DFT results

Task: estimate the PBEsol+DMFT result for CuNi₄ (I4/mmm).
Answer: electronic specific heat coefficient 86.55 mJ/(mol K²)

Q: What does r²SCAN give for TiVNi (P4/nmm)?
A: The convex hull distance ΔE_hull is 57 meV atom⁻¹, the cohesion energy is 4.88 eV/atom, the D(E_F) is 0.83 per eV per atom, the unrenormalized Sommerfeld coefficient γ_0 is 5.91 mJ/(mol K²) and the mass per unit volume is 6.50 g/cc.

Task: estimate the r²SCAN result for KLa₂NbO₆ (C2/m).
Answer: vibrational entropy S_vib at T = 50 K 17 J/(mol K), vibrational entropy S_vib at T = 100 K 64 J/(mol K), vibrational entropy S_vib at T = 200 K 157 J/(mol K), vibrational entropy S_vib at T = 298 K 232 J/(mol K), vibrational entropy S_vib at T = 600 K 388 J/(mol K) and vibrational entropy S_vib at T = 1000 K 511 J/(mol K)

Task: estimate the r2SCAN+U result for Co₃La₄MnO₁₂ (P1̄).
Answer: isochoric molar heat capacity at 50 K 64 J/(mol K), isochoric molar heat capacity at 100 K 174 J/(mol K), isochoric molar heat capacity at 200 K 332 J/(mol K), isochoric molar heat capacity at 298 K 406 J/(mol K), isochoric molar heat capacity at 600 K 472 J/(mol K) and isochoric molar heat capacity at 1000 K 488 J/(mol K)

Q: What does r2SCAN+rVV10 give for As₄HgMgSn₂ (I4̄)?
A: The isochoric molar heat capacity at 50 K is 73.6 J/(mol K), the isochoric molar heat capacity at 100 K is 132.0 J/(mol K), the isochoric molar heat capacity at 200 K is 176.0 J/(mol K), the isochoric molar heat capacity at 298 K is 188.0 J/(mol K), the isochoric molar heat capacity at 600 K is 196.8 J/(mol K) and the isochoric molar heat capacity at 1000 K is 198.4 J/(mol K).

Q: What does r²SCAN give for Ag₄SrZn (P6̄m2)?
A: The convex hull distance ΔE_hull is 19 meV atom⁻¹, the cohesion energy is 2.64 eV/atom, the D(E_F) is 0.39 per eV per atom, the unrenormalized Sommerfeld coefficient γ_0 is 5.46 mJ/(mol K²) and the mass per unit volume is 7.67 g/cc.

Task: estimate the PET-MAD, harmonic, on a structure that the potential relaxed and DFT didn't result for Ga₃InO₆ (C2/c).
Answer: ω_upper/ω_lower of the lowest phonon gap (MLIP, 1 if none) 1, zero-point energy from a machine-learned potential 69.6 meV atom⁻¹ and MLIP vibrational entropy S_vib at 298 K 184 J/(mol K)

Q: What does r2SCAN, quasi-harmonic to first order, at constant pressure, with the electrons' part, if any give for Zn2GeSiP4 (I-4)?
A: The r2SCAN-calculated heat capacity Cp at 300 K is 172.0 J/(mol K).

Q: What does r²SCAN give for CuSn with Sb on 1 of 10 Sn sites?
A: The ΔV/V on formation from the elements is -5.27 %, the formation enthalpy is -0.0438 eV/atom and the decomposition energy (compound minus competing phases) is 0.0028 eV/atom.

Q: What does a learned potential, harmonic, on a structure that the potential relaxed and DFT didn't give for FeTaO₄ (iron orthotantalate) (Cmmm)?
A: The ω_upper/ω_lower of the lowest phonon gap (MLIP, 1 if none) is 1, the zero-point energy from a machine-learned potential is 69.0 meV atom⁻¹ and the MLIP vibrational entropy S_vib at 298 K is 111.6 J/(mol K).

Q: What does r2SCAN+rVV10 give for BaAs3 (C2/m)?
A: The convex hull distance ΔE_hull is 0.0 meV atom⁻¹, the cohesion energy is 3.65 eV/atom, the D(E_F) is 0.06 per eV per atom, the unrenormalized Sommerfeld coefficient γ_0 is 0.56 mJ/(mol K²) and the mass per unit volume is 5.48 g/cc.

Task: estimate the GGA-PBEsol result for zincblende gallium mononitride (GaN) (F4̄3m).
Answer: direction-averaged CLTE at 300 K 3.865 ppm/K, average Grüneisen parameter at 300 K 0.842, heat capacity C_p at 300 K 35.60 J/(mol K) and standard entropy at 298.15 K 32.90 J/(mol K)
In the lab, GaN (P63mc) shows a linear thermal expansion coefficient of 5.6 10⁻⁶/K, a heat capacity of 35.4 J/(mol K) (single crystal, 298 K, DSC) and a standard entropy of 36.4 J/(mol K) (at 298 K, by low-temperature heat-capacity calorimetry).

Task: estimate the PBEsol+DMFT result for 2H-vanadium(IV) sulfide (VS2) (P6₃/mmc).
Answer: electronic specific heat coefficient 12.177 mJ/(mol K²)

Task: estimate the r²SCAN result for Sr4GeSn (R-3m).
Answer: min. optical phonon freq. at Γ (imag. as negative) 65.31 1/cm, direction-averaged CLTE at 300 K 15.06 ppm/K, average Grüneisen parameter at 300 K 1.251, heat capacity C_p at 300 K 149.28 J/(mol K) and standard entropy at 298.15 K 272.94 J/(mol K)

Task: estimate the r²SCAN result for Sr2NiRhZn6 (Fm-3m).
Answer: convex hull distance ΔE_hull 46 meV atom⁻¹, cohesion energy 2.53 eV/atom, D(E_F) 0.30 per eV per atom, unrenormalized Sommerfeld coefficient γ_0 7.1 mJ/(mol K²) and mass per unit volume 5.82 g/cc

Q: What does PBEsol+DMFT give for TiW₃ (P4/nmm)?
A: The electronic specific heat coefficient is 11.804 mJ/(mol K²).

Q: What does r2SCAN+rVV10 give for AgBa₂PuS₅ (Cmc2₁)?
A: The convex hull distance ΔE_hull is 62 meV atom⁻¹, the cohesion energy is 4.67 eV/atom, the D(E_F) is 0.52 per eV per atom, the unrenormalized Sommerfeld coefficient γ_0 is 11.16 mJ/(mol K²), the mass per unit volume is 5.61 g/cc and the formation energy with SOC is -1.712 eV/atom.

Task: estimate the r²SCAN result for EuGeRu (P4/nmm).
Answer: convex hull distance ΔE_hull 0.0 meV atom⁻¹, cohesion energy 4.74 eV/atom, D(E_F) 0.62 per eV per atom, unrenormalized Sommerfeld coefficient γ_0 4.35 mJ/(mol K²) and mass per unit volume 8.40 g/cc

Q: What does r²SCAN give for Ag₂CaSn₂ (I4/mmm)?
A: The convex hull distance ΔE_hull is 40 meV atom⁻¹, the cohesion energy is 3.17 eV/atom, the D(E_F) is 0.34 per eV per atom, the unrenormalized Sommerfeld coefficient γ_0 is 4.00 mJ/(mol K²), the mass per unit volume is 6.69 g/cc and the formation energy with SOC is -0.300 eV/atom.

Q: What does PBEsol+DMFT give for CrIr₃ (P6₃/mmc)?
A: The electronic specific heat coefficient is 10.832 mJ/(mol K²).

Task: estimate the PBEsol+DMFT result for ReB2-type ruthenium diboride (RuB2).
Answer: electronic specific heat coefficient 2.457 mJ/(mol K²)
Measurements on RuB2 (Pmmn) find a Sommerfeld coefficient of 1.65 mJ/(mol K²) (from 0.085 to 3 K, from the heat capacity, on a polycrystal).

Task: estimate the r²SCAN result for Pt12AgZn3 (P4/mmm).
Answer: convex hull distance ΔE_hull 18 meV atom⁻¹, cohesion energy 4.99 eV/atom, D(E_F) 0.80 per eV per atom, unrenormalized Sommerfeld coefficient γ_0 30.1 mJ/(mol K²), mass per unit volume 18.31 g/cc and formation energy with SOC -0.253 eV/atom

Q: What does r2SCAN+rVV10 give for C6H8MnO4 (C2/c)?
A: The vibrational entropy S_vib at T = 50 K is 21 J/(mol K), the vibrational entropy S_vib at T = 100 K is 63 J/(mol K), the vibrational entropy S_vib at T = 200 K is 144 J/(mol K), the vibrational entropy S_vib at T = 298 K is 211 J/(mol K), the vibrational entropy S_vib at T = 600 K is 382 J/(mol K) and the vibrational entropy S_vib at T = 1000 K is 555 J/(mol K).

Task: estimate the r²SCAN result for Cu₂PdZn₄ (I4/mmm).
Answer: convex hull distance ΔE_hull 93 meV atom⁻¹, cohesion energy 2.71 eV/atom, D(E_F) 0.30 per eV per atom, unrenormalized Sommerfeld coefficient γ_0 4.90 mJ/(mol K²) and mass per unit volume 8.19 g/cc

Q: What does r²SCAN give for Au₈CaLa₂ (C2/m)?
A: The convex hull distance ΔE_hull is 33 meV atom⁻¹, the cohesion energy is 4.13 eV/atom, the D(E_F) is 0.27 per eV per atom, the unrenormalized Sommerfeld coefficient γ_0 is 6.8 mJ/(mol K²), the mass per unit volume is 12.62 g/cc and the formation energy with SOC is -0.735 eV/atom.

Task: estimate the r2SCAN, harmonic, at constant volume result for WC-type ruthenium monoboride (RuB).
Answer: harmonic vibrational heat capacity at 298 K calculated with r2SCAN 36.8 J/(mol K)

Q: What does r²SCAN give for Li₄N₆Si₂Sr₃ (C2/m)?
A: The isochoric molar heat capacity at 50 K is 38 J/(mol K), the isochoric molar heat capacity at 100 K is 99 J/(mol K), the isochoric molar heat capacity at 200 K is 206 J/(mol K), the isochoric molar heat capacity at 298 K is 270 J/(mol K), the isochoric molar heat capacity at 600 K is 340 J/(mol K) and the isochoric molar heat capacity at 1000 K is 362 J/(mol K).

Task: estimate the r²SCAN result for La3Cu2 (I4/mmm).
Answer: convex hull distance ΔE_hull 45 meV atom⁻¹, cohesion energy 4.01 eV/atom, D(E_F) 0.88 per eV per atom, unrenormalized Sommerfeld coefficient γ_0 10.35 mJ/(mol K²) and mass per unit volume 6.70 g/cc

Q: What does r²SCAN give for TiAuAl (F-43m)?
A: The min. optical phonon freq. at Γ (imag. as negative) is 228.5 1/cm, the direction-averaged CLTE at 300 K is 7.825 ppm/K, the average Grüneisen parameter at 300 K is 1.523, the heat capacity C_p at 300 K is 68.85 J/(mol K) and the standard entropy at 298.15 K is 86.22 J/(mol K).

Q: What does r²SCAN give for BaLa₁₄Y (Amm2)?
A: The convex hull distance ΔE_hull is 38 meV atom⁻¹, the cohesion energy is 3.79 eV/atom, the D(E_F) is 1.01 per eV per atom, the unrenormalized Sommerfeld coefficient γ_0 is 38.1 mJ/(mol K²) and the mass per unit volume is 5.77 g/cc.

Q: What does r²SCAN give for Sc3SiC (Pm-3m)?
A: The convex hull distance ΔE_hull is 0.0 meV atom⁻¹, the cohesion energy is 5.65 eV/atom, the D(E_F) is 0.47 per eV per atom, the unrenormalized Sommerfeld coefficient γ_0 is 5.50 mJ/(mol K²) and the mass per unit volume is 3.37 g/cc.

Task: estimate the r²SCAN result for Cu₄Ga₈Yb (I4/mmm).
Answer: convex hull distance ΔE_hull 40 meV atom⁻¹, cohesion energy 3.31 eV/atom, D(E_F) 0.28 per eV per atom, unrenormalized Sommerfeld coefficient γ_0 8.6 mJ/(mol K²), mass per unit volume 8.30 g/cc and formation energy with SOC -0.214 eV/atom